Calculated properties

hybrid DFT (HSE06) run on HoNa₂SbS₄ [No. 10] (remark: 4f levels left out) finished: calculated smallest direct gap = 2.28 eV, calculated band gap including spin-orbit coupling = 2.04 eV, calculated minimum direct band gap with spin-orbit coupling = 2.23 eV
hybrid DFT (HSE06) run on orthorhombic NaBH₄ finished: calculated smallest direct gap = 7.85 eV, calculated band gap including spin-orbit coupling = 7.85 eV
hybrid DFT (HSE06) run on Ag₇CsS₄ [No. 85] finished: calculated smallest direct gap = 1.35 eV, calculated band gap including spin-orbit coupling = 1.35 eV
hybrid DFT (HSE06) run on orthorhombic InS finished: calculated smallest direct gap = 2.45 eV; vs experiment: smallest direct gap = 2.58 eV (orthorhombic, single crystal, 10 K, optical absorption)
hybrid DFT (HSE06) run on UAuI₆ [No. 12] finished: calculated smallest direct gap = 1.19 eV
hybrid DFT (HSE06) run on BaAs₂O₆ [No. 15] finished: calculated smallest direct gap = 5.00 eV, calculated band gap including spin-orbit coupling = 5.00 eV
hybrid DFT (HSE06) run on Na2Mn3PuS6 [C2/m] finished: calculated smallest direct gap = 1.17 eV
hybrid DFT (HSE06) run on Nb₃I₇Cl [No. 156] finished: calculated smallest direct gap = 1.12 eV
DD-RSH-CAM with spin-orbit coupling run on scheelite-type MoBaO₄, on the r2SCAN structure finished: calculated smallest direct gap = 7.44 eV; vs experiment: optical gap = 4.43 eV (at an unstated temperature, by optical absorption, on a single crystal)
hybrid DFT (HSE06) run on Cu₂Yb₂O₅ [No. 33] finished: calculated smallest direct gap = 4.00 eV
r2SCAN+U run on PuTlCl₅ [No. 15] finished: calculated smallest direct gap = 1.37 eV, calculated band gap including spin-orbit coupling = 1.41 eV
hybrid DFT (HSE06) run on BeRb₂SiTe₂Se₂ [No. 15] finished: calculated smallest direct gap = 2.86 eV